Simulation summary

[DFT-r2SCAN] Ba2Rh4Sn3Bi (space group P-4m2): electronic density of states N(E_F) with SO coupling = 0.58 per eV per atom
[HSE06+SOC] AgBiP2S6 (space group P-1): intrinsic Seebeck coefficient at 900 K with DOS scattering = -795 uV/K
[r²SCAN+D3(BJ)] CuCN2 (space group Cmcm), sheet, number of layers: 1: electron work function = 5.12 eV
[r²SCAN+U] Ga2GeO5 (space group Pnnm): volume per atom = 12.2 Å3/atom
[DFT-r2SCAN] Cd2Ta2O7 (space group Fd-3m): volume per atom = 12.8 Å3/atom; vs experimental value: volume 12.71 Å³/atom (diffraction)
[DFT-r2SCAN] NaSr3Mn4O12 (space group P-3m1), (11-20) facet: E_vac − E_VBM = 5.85 eV
[DFT-PBEsol] RhPtGe (space group F-43m), (1 1 0) facet, thickness t = 10.1 Å: electron work function = 4.94 eV
[MACE-MPA-0+D3(BJ) (machine-learned potential)] Ba2Y2Si2O (space group I4/mmm): G_VRH = 35.84 GPa, VRH-averaged elastic modulus E = 89.22 GPa, elastic tensor component C11 = 119.4 GPa, elastic tensor component C12 = 44.14 GPa, elastic tensor component C13 = 27.67 GPa, elastic tensor component C33 = 93.40 GPa
[DFT-r2SCAN] WFeGe (space group F-43m): net spin moment = 0.00 Bohr magnetons per atom
[r²SCAN+SOC] LiAlTe2 (space group I-42d), holes: 600 K Seebeck coefficient when doped to 1e+18 carriers per cubic centimeter = 599 uV/K, 600 K Seebeck coefficient when doped to 1e+19 carriers per cubic centimeter = 404 uV/K, 600 K Seebeck coefficient when doped to 1e+20 carriers per cubic centimeter = 230 uV/K, 600 K Seebeck coefficient when doped to 1e+21 carriers per cubic centimeter = 98 uV/K
[HSE06+SOC] Cd3Se2S (space group Cc), holes: 600 K Seebeck coefficient when doped to 1e+18 carriers per cubic centimeter = 621 uV/K, 600 K Seebeck coefficient when doped to 1e+19 carriers per cubic centimeter = 424 uV/K, 600 K Seebeck coefficient when doped to 1e+20 carriers per cubic centimeter = 236 uV/K, 600 K Seebeck coefficient when doped to 1e+21 carriers per cubic centimeter = 93 uV/K
[DFT-r2SCAN] Pt5SnP (space group P4/mmm): Pt 5d contribution to N(E_F) in states per eV per Pt atom = 0.26, Sn 5s contribution to N(E_F) in states per eV per Sn atom = 0.052, Sn 5p contribution to N(E_F) in states per eV per Sn atom = 0.36, P 3p contribution to N(E_F) in states per eV per P atom = 0.16
[DFT-r2SCAN] Ce6Ni6P17 (space group I-43m): formation enthalpy = -0.99 eV/atom
[r²SCAN+rVV10 with HSE06 band edges] Te2SO7(010) (Pmn21) covered by Rb2ZnCl4(001) (Pnma): valence-band edge of Rb2ZnCl4 above that of Te2SO7 = 1.41 eV, conduction-band edge of Rb2ZnCl4 above that of Te2SO7 = 2.55 eV
[DFT-r2SCAN] Fe3Co2Ga3 (space group R3m): average Bader volume of Fe = 11.6 Å³, average Bader volume of Co = 12.3 Å³, average Bader volume of Ga = 12.5 Å³
[r²SCAN+U] La3FeO6 (space group Cmc21): net spin moment = 0.50 Bohr magnetons per atom